| Formula | Space group | Case | Method | Remark | Result | experiment |
|---|---|---|---|---|---|---|
| rhombohedral PbCd$_{6}$S$_{7}$ | R3m | - | PBEsol | - | average electron effective mass 0.20 m_0 | - |
| orthorhombic ordered Cd$_{0.2}$Zn$_{0.8}$S | Imm2 | (100) surface, 7.7-Å-thick slab | LDA | - | calculated VBM–CBM gap 2.10 eV | Cd0.2Zn0.8S (alloy, F-43m): band gap 3.25 eV (film, 190 nm, optical absorption) |
| triclinic NiCr$_{5}$S$_{8}$ | P$\bar{1}$ | - | r2SCAN | - | D(E$_{F}$) 0.21 per eV per atom | - |
| K3Y3AgMgGaSe3S6 | P1 | - | r2SCAN | - | mass per unit volume 3.62 g/cm3; energy above the convex hull of competing phases 27 meV/atom; crystal binding energy relative to isolated atoms 4.37 eV per atom | - |
| trigonal Ta$_{6}$C$_{2}$N | P312 | - | r2SCAN | - | mean atomic volume 13.6 Å³/atom | - |
| Mn6RuPt | P4/mmm | - | r2SCAN | - | D(E$_{F}$) 0.41 per eV per atom | - |
| triclinic CuSO$_{4}$·H$_{2}$O | P$\bar{1}$ | - | r2SCAN+U | - | net magnetic moment μ 0.00 Bohr magnetons per atom | - |
| tetragonal V$_{2}$Fe$_{5}$ | I4/mmm | - | r2SCAN | metallic, and in good metals electrons carry most of the heat | B/G 1.90; longitudinal sound velocity 5.97 km s⁻¹; v$_{t}$ 3.32 km s⁻¹; average sound velocity 3.70 km s⁻¹; Debye temp. 479 K; minimum lattice contribution to the thermal conductivity 1.3 W/m-K | - |
| KNaCdSnS4 | I-4 | - | r2SCAN+rVV10 | - | average electron effective mass 0.32 m_0 | - |
| orthorhombic AlGaS$_{2}$Se | Cmc2$_{1}$ | (010)-plane biaxial strain: +1.6% | rev-vdW-DF2 | - | direction-averaged hole mass m$_{h}$ (harmonic mean) 0.562 m_0; energy difference ΔE with respect to the unstrained lattice 4.824 meV/atom; mean in-plane stress σ$_{∥}$ (positive = tensile) 2.368 GPa | - |
| Ta6MnRu5 | Immm | - | r2SCAN | - | largest spin magnetic moment in an atom-centered sphere 1.95 μB | - |
| monoclinic CsNa$_{2}$Sc$_{3}$Se$_{6}$ | Cm | - | AM05 | doubtful | average electron effective mass 0.79 m_0 | - |
| tetragonal RbNaO | P4/nmm | - | r2SCAN+rVV10 | - | calculated VBM–CBM gap 3.00 eV | - |
| Nb4WGe3 | I4/mcm | - | r2SCAN | - | imaginary part of the interband dielectric function at 3 eV 18; imaginary part of the interband dielectric function at 5 eV 13 | - |
| Hf4C2BiP | P-6m2 | - | r2SCAN | - | V$_{zz}$ at the P nucleus -0.18 ×10²¹ V/m²; quadrupole asymmetry parameter for phosphorus 0.00 | - |
| monoclinic ZrTeSe$_{4}$ | C2/m | (100)-plane biaxial strain: -1.5% | v2-sregTM | - | calculated E$_{g}$ (direct) 0.724 eV | - |